Computed values

With DFT (r2SCAN), we obtain for the (001) surface of monoclinic Pr3CoC4 (No. 12) (no spin) a surface energy γ of 1.16 J/m^2.
Calculations on Pa-3 CuS2(100) on Fm-3m Au(100) with r2SCAN+rVV10 yield an interface separation energy of 1.20 J/m^2, a shortest nearest-neighbour distance across the interface of 2.41 Å and a work function of CuS2 minus that of Au of 0.193 eV.
Calculations on tin on the indium site in tetragonal AgMg2InSe4 (No. 121) (in the growth that favours it most) with r2SCAN+rVV10 with HSE06 band edges (remark: further charges may be stable) yield a formation energy for EF in the middle of the band gap of 0.35 eV.
Calculations on hexagonal YAg2Al (No. 194) (on the lattice of YPd2Al) with DFT (PBEsol) yield a computed energy band gap of 0.00 eV.
With hybrid DFT (HSE06), we obtain for gallium on the magnesium site adjacent to lithium on the magnesium site in rock salt magnesium oxide a metastable ε(0/−) − Ev of 6.28 eV, a metastable Ec − ε(0/−) of 0.26 eV, a metastable ε(−/2−) − Ev of 5.92 eV and a metastable Ec − ε(−/2−) of 0.62 eV.
Calculations on monoclinic Cs2SrSnGeTe4 (No. 8) with SevenNet-0 (machine-learned potential) yield a formation energy of -0.89 eV atom⁻¹.
With rVV10, we obtain for triclinic PPbF7 (No. 2) a B0 of 37 GPa.
Calculations on triclinic C10H26Cu3N4O20 (No. 2) with r2SCAN+U+rVV10 yield a magnetization M of 0.02 μ_B/atom.
Calculations on monoclinic SrCa2YS4 (No. 10) with DFT (r2SCAN) yield a single-crystal elastic constant C44 of 56.9 GPa, a single-crystal elastic constant C55 of 55.0 GPa, a single-crystal elastic constant C66 of 45.8 GPa, a single-crystal elastic constant C15 of -15.2 GPa, a single-crystal elastic constant C25 of 16.1 GPa and a single-crystal elastic constant C35 of -0.7 GPa.
With r2SCAN+rVV10, we obtain for triclinic C13H11Cl2NO2S (No. 2) a ∂Eg/∂p of -120 meV/GPa, a computed volumetric deformation potential of the energy gap of 1.37 eV, a computed change in the smallest direct energy gap per unit volumetric strain of 1.35 eV and a B of 11.5 GPa.
Calculations on holes in BaSnSi3O9 (P-6c2) with r2SCAN + spin-orbit coupling yield a thermoelectric power (TEP) at 300 K with doping of 1e+18 per cubic centimetre of 702 μV/K, a thermoelectric power (TEP) at 300 K with doping of 1e+19 per cubic centimetre of 504 μV/K, a thermoelectric power (TEP) at 300 K with doping of 1e+20 per cubic centimetre of 306 μV/K and a thermoelectric power (TEP) at 300 K with doping of 1e+21 per cubic centimetre of 114 μV/K.
Calculations on rhombohedral Ta4Mo3 (No. 166) (on the lattice of V4Mo3) with hybrid DFT (HSE06) yield a computed energy band gap of 0.00 eV.
Calculations on orthorhombic rubidium triiodide (No. 62) with hybrid DFT (HSE06) yield a high-frequency relative permittivity of 4.40, a refractive index n of 2.10, a birefringence magnitude of 0.601, a below-gap reflectance of 0.126 and an electronic part of the polarisability (αel) of 21.7 Å³ per formula unit.
Calculations on monoclinic Al2AmCl8 (No. 13) with r2SCAN+rVV10 yield a number of electrons in occupied 3p states per Cl atom of 5.4 and a centre of gravity of the occupied Cl 3p states with respect to the top of the valence band of -5.33 eV.
Calculations on Y3Sc3RhPbSi (P-6) with DFT (PBEsol) yield a volume per atom of 23.1 Å³/atom.
Calculations on orthorhombic TiNbRu (No. 63) with DFT (r2SCAN) yield a volume per atom of 15.7 Å³/atom.
Calculations on hexagonal ThCd2 (No. 191) with DFT (r2SCAN) yield a width of the hyperbolic frequency range of 0.00 eV and an avg. Im ε_inter for λ from 800 to 2500 nm of 37.
Calculations on a sheet of Ge2Bi2Te5 with DFT (PBEsol) yield a computed energy band gap of 0.85 eV.
With DFT (r2SCAN), we obtain for Gd2S3-type Sc2O3 (Pnma) (no spin) a G-modulus of 76 GPa and an elastic modulus of 200 GPa. Experimentally, Sc2O3 (Ia-3) has a shear modulus of 90.52 GPa (sonic resonance) and a Young's modulus of 228 GPa (polycrystal, 99.8% dense, ultrasonic pulse-echo).
Calculations on triclinic C4H2Cl2O3 (No. 2) with r2SCAN+rVV10 yield an electron DOS effective mass of 5.3 mₑ, a Nc at 300 K of 3.1e+20 per cm³, an energy separation to the next conduction band of 0.02 eV, a hole effective mass mh* of 4.8 mₑ, a mdh* of 6.5 mₑ and an effective density of states in the valence band at 300 K of 4.1e+20 per cm³.
With DFT (r2SCAN), we obtain for the 193Ir Mössbauer spectrum of NiRhIrPt (P4mm) an isomer shift at Ir nuclei with respect to a metallic Ir absorber of 0.60 mm/s.
With DFT (r2SCAN), we obtain for a neutral vacant strontium site in monoclinic strontium mononitride (No. 12) (site 4i at 0.35 0 0.11, Sr-rich) a formation energy before relaxation of 4.61 eV and a ΔM_tot of 2 μ_B.
Calculations on monoclinic bismuth selenite (No. 14) with DFT (r2SCAN) yield a u_rms(Bi) along a at 298 K of 0.101 Å, an rms displacement u_rms of Bi along [010] at T = 298 K of 0.097 Å, an rms thermal displacement of Bi atoms parallel to c at 298 K of 0.108 Å, a u_rms(Se) along a at 298 K of 0.099 Å, an rms displacement u_rms of Se along [010] at T = 298 K of 0.102 Å and an rms thermal displacement of Se atoms parallel to c at 298 K of 0.103 Å.
Calculations on orthorhombic HgScF5 (No. 71) with hybrid DFT (HSE06) yield a computed energy band gap of 4.89 eV.
Calculations on the TaC(100)–single-layer arsenene interface with r2SCAN+rVV10 yield a work of adhesion W_adh for rigid separation of 0.968 J/m^2, an interlayer distance of 2.763 Å and a work function Φ of the contact of 3.667 eV.
Calculations on trigonal cesium antimony bromide (No. 164) with HSE06+D3 yield a formation energy of -1.31 eV atom⁻¹.
With r2SCAN+rVV10, we obtain for BaLaGaSe4 (P21/m) a number of electrons in occupied 5p states per Ba atom of 6.0, a centre of gravity of the occupied Ba 5p states with respect to the top of the valence band of -13.05 eV, a number of electrons in occupied 5d states per La atom of 1.7, a number of electrons in occupied 4f states per La atom of 0.2, a centre of gravity of the occupied La 4f states with respect to the top of the valence band of -1.53 eV and a number of electrons in occupied 4s states per Ga atom of 1.0.
With DFT (r2SCAN), we obtain for the (10-17) surface of rhombohedral Tm2GeTe (No. 166) a WF of 4.27 eV.
Calculations on orthorhombic In4NAs3 (No. 25) with DFT (PBEsol) yield a volume per atom of 24.4 Å³/atom.
With DFT (r2SCAN), we obtain for tetragonal ZrPd6Sb (No. 123) a real part of the relative permittivity at 633 nm of 8.4 and an imaginary permittivity ε″ at 633 nm of 27.
With r2SCAN with HSE06 band edges, we obtain for Cl on O's site in pseudowollastonite-type BaGeO3 (C2/c) (site 8f at 0.22 0.41 0.39, in the growth that favours it most) an energy of formation for net charge +1 with the electron chemical potential at the VBM of -1.32 eV, an energy of formation for net charge 0 with the electron chemical potential at the VBM of 2.13 eV and an energy of formation for net charge -1 with the electron chemical potential at the VBM of 5.03 eV.
With r2SCAN + spin-orbit coupling, we obtain for monoclinic In2TeSe2 (No. 12) (remark: The undoped crystal's own electrons and holes change the coefficient by 10 μV/K or more up to 10¹⁸ per cm³ at 600 K and up to 10¹⁹ at 900 K, and the second set's often at heavier doping and lower temperature too. Those values, of which some even have their sign reversed, hang on the gap, and on giving electrons and holes the same relaxation time. r2SCAN usually makes a gap too narrow. HSE06 gives these bands a gap of 0.91 eV) a thermoelectric power of the undoped crystal at 600 K of -231 μV/K and a thermoelectric power of the undoped crystal at 900 K of -171 μV/K.